Simulation summary

When tetragonal Pd1 Pt1 Ti2 in P4/mmm is calculated with r2SCAN, the energy above hull is 33 meV/atom, the cohesive energy is 5.56 eV/atom, the states at Fermi level is 0.70 per eV per atom, the unenhanced Sommerfeld coefficient is 6.56 mJ/(mol K²), the density is 10.7 g/cm³ and the formation energy with spin-orbit coupling is -0.765 eV/atom.
When MnPtSi in Pnma is calculated with r2SCAN, the energy above hull is 0.0 meV/atom, the cohesive energy is 5.19 eV/atom, the states at Fermi level is 0.40 per eV per atom, the unenhanced Sommerfeld coefficient is 2.82 mJ/(mol K²), the density is 10.63 g/cm³ and the formation energy with spin-orbit coupling is -0.655 eV/atom.
We ran PBEsol+DMFT on orthorhombic Co1 Ir1 (010) in Pnma (8.4 Å thin film) and found that its electronic heat capacity coefficient γ is 19.104 mJ/(mol K²).
When Zr2Pd2Zn in P4/mbm is calculated with r2SCAN, the energy above hull is 61 meV/atom, the cohesive energy is 4.78 eV/atom, the states at Fermi level is 0.73 per eV per atom, the unenhanced Sommerfeld coefficient is 8.60 mJ/(mol K²) and the density is 8.31 g/cm³.
When hexagonal Al1 Sb2 Zr6 in P6̄2m is calculated with r2SCAN, the energy above hull is 0.0 meV/atom, the cohesive energy is 5.43 eV/atom, the states at Fermi level is 0.30 per eV per atom, the unenhanced Sommerfeld coefficient is 6.39 mJ/(mol K²), the density is 6.77 g/cm³ and the formation energy with spin-orbit coupling is -0.674 eV/atom.
When amorphous Si63La37 oxynitride with 22% N is calculated with r2SCAN+rVV10 (remark: a learned potential made the glass), the vibrational entropy at 300 K is 2.10 k_B per atom and the zero-point energy is 87.4 meV/atom.
When CaRh4Ge2 in P42/mnm is calculated with r2SCAN, the energy above hull is 49 meV/atom, the cohesive energy is 5.14 eV/atom, the states at Fermi level is 0.62 per eV per atom, the unenhanced Sommerfeld coefficient is 10.22 mJ/(mol K²) and the density is 8.72 g/cm³.
When non-crystalline B₀.₅₉N₀.₄₁ (3.486 g/cm3) is calculated with r2SCAN+rVV10 (remark: a learned potential made the glass; the glass is under strong stress), the vibrational entropy at 300 K is 0.517 k_B per atom and the zero-point energy is 158 meV/atom.
When rhombohedral Bi2 C1 Zr2 in R3̄m is calculated with r2SCAN+rVV10, the energy above hull is 9 meV/atom, the cohesive energy is 5.63 eV/atom, the states at Fermi level is 0.32 per eV per atom, the unenhanced Sommerfeld coefficient is 3.80 mJ/(mol K²), the density is 8.98 g/cm³ and the formation energy with spin-orbit coupling is -0.668 eV/atom.
Experimentally, B12 Zr1 (Fm-3m) has a Sommerfeld coefficient of 4.4 mJ/(mol K²) (at low temperatures, from the heat capacity, on a single crystal). We ran PBEsol with the coupling to phonons on cubic B12 Zr1 in Fm3̄m and found that its Sommerfeld coefficient γ is 4.71 mJ/(mol K²).
When beta-MnTe₂O₅ is calculated with r2SCAN+U, the density at 300 K is 5.16 g/cm³, the static bulk modulus is 60 GPa, the bulk modulus at 0 K is 58 GPa, the bulk modulus at 300 K is 57 GPa, the heat capacity at constant pressure at 300 K is 160.8 J/(mol K) and the specific heat at 300 K is 0.413 J/(g K).
We ran r2SCAN on rhombohedral O3 Se1 Y3 in R3̄ and found that its vibrational entropy (50 K) is 10.5 J/(mol K), its vibrational entropy (100 K) is 43.4 J/(mol K), its vibrational entropy (200 K) is 112.7 J/(mol K), its vibrational entropy (298 K) is 168.0 J/(mol K), its vibrational entropy (600 K) is 279.3 J/(mol K) and its vibrational entropy (1000 K) is 366.1 J/(mol K).
We ran r2SCAN on orthorhombic Al1 Au1 Y1 in Pnma and found that its isochoric heat capacity (50 K) is 27.6 J/(mol K), its isochoric heat capacity (100 K) is 50.4 J/(mol K), its isochoric heat capacity (200 K) is 66.3 J/(mol K), its isochoric heat capacity (298 K) is 70.8 J/(mol K), its isochoric heat capacity (600 K) is 73.8 J/(mol K) and its isochoric heat capacity (1000 K) is 74.4 J/(mol K).
When Co2AuCu in P4/mmm is calculated with PBEsol+DMFT, the electronic heat capacity coefficient γ is 163.52 mJ/(mol K²).
When NbS2 (2H, P63/mmc) is measured, the Sommerfeld coefficient is 18 mJ/(mol K²) (approximate value). We ran PBEsol+DMFT on 1T-NbS₂ in P3̄m1 and found that its electronic heat capacity coefficient γ is 5.187 mJ/(mol K²).
When cubic Ni1 Re1 Sn1 in P4̄3m (under 15 GPa pressure) is calculated with PBEsol+DMFT, the electronic heat capacity coefficient γ is 8.379 mJ/(mol K²).
When Ag3Sn with Al on 1 of 6 Sn sites is calculated with r2SCAN, the volume change on forming from the elements is -4.66 %, the heat of formation is -0.0120 eV/atom and the energy above competing phases is 0.0010 eV/atom.
When tetragonal B1 Ni2 in I4/mcm (under 8 GPa pressure) is calculated with PBEsol+DMFT, the electronic heat capacity coefficient γ is 5.283 mJ/(mol K²).
When tetragonal Al8 Ca1 Fe4 in I4/mmm is calculated with r2SCAN, the vibrational entropy (50 K) is 9 J/(mol K), the vibrational entropy (100 K) is 61 J/(mol K), the vibrational entropy (200 K) is 195 J/(mol K), the vibrational entropy (298 K) is 303 J/(mol K), the vibrational entropy (600 K) is 515 J/(mol K) and the vibrational entropy (1000 K) is 677 J/(mol K).
When hexagonal C15 Fe5 Y12 in P6̄2m is calculated with r2SCAN, the energy above hull is 0.0 meV/atom, the cohesive energy is 6.25 eV/atom, the states at Fermi level is 0.27 per eV per atom, the unenhanced Sommerfeld coefficient is 20.5 mJ/(mol K²) and the density is 5.29 g/cm³.
When 1T-TiSe₂ (+2.4% [112̄0] uniaxial strain) is calculated with PBEsol+DMFT, the electronic heat capacity coefficient γ is 1.578 mJ/(mol K²).
When tetragonal Ag1 I4 Mn1 in I4̄ is calculated with r2SCAN+U+rVV10, the energy above hull is 104 meV/atom, the states at Fermi level is 0.68 per eV per atom, the unenhanced Sommerfeld coefficient is 9.66 mJ/(mol K²), the density is 5.09 g/cm³ and the formation energy with spin-orbit coupling is -0.411 eV/atom.
When tetragonal Sb1 Ti3 in I4/mcm is calculated with r2SCAN, the energy above hull is 78 meV/atom, the cohesive energy is 4.52 eV/atom, the states at Fermi level is 0.72 per eV per atom, the unenhanced Sommerfeld coefficient is 6.80 mJ/(mol K²), the density is 6.05 g/cm³ and the formation energy with spin-orbit coupling is -0.365 eV/atom.
We ran PBEsol+DMFT on monoclinic Se4 Sn2 Te2 Ti1 in C2/m and found that its electronic heat capacity coefficient γ is 9.288 mJ/(mol K²).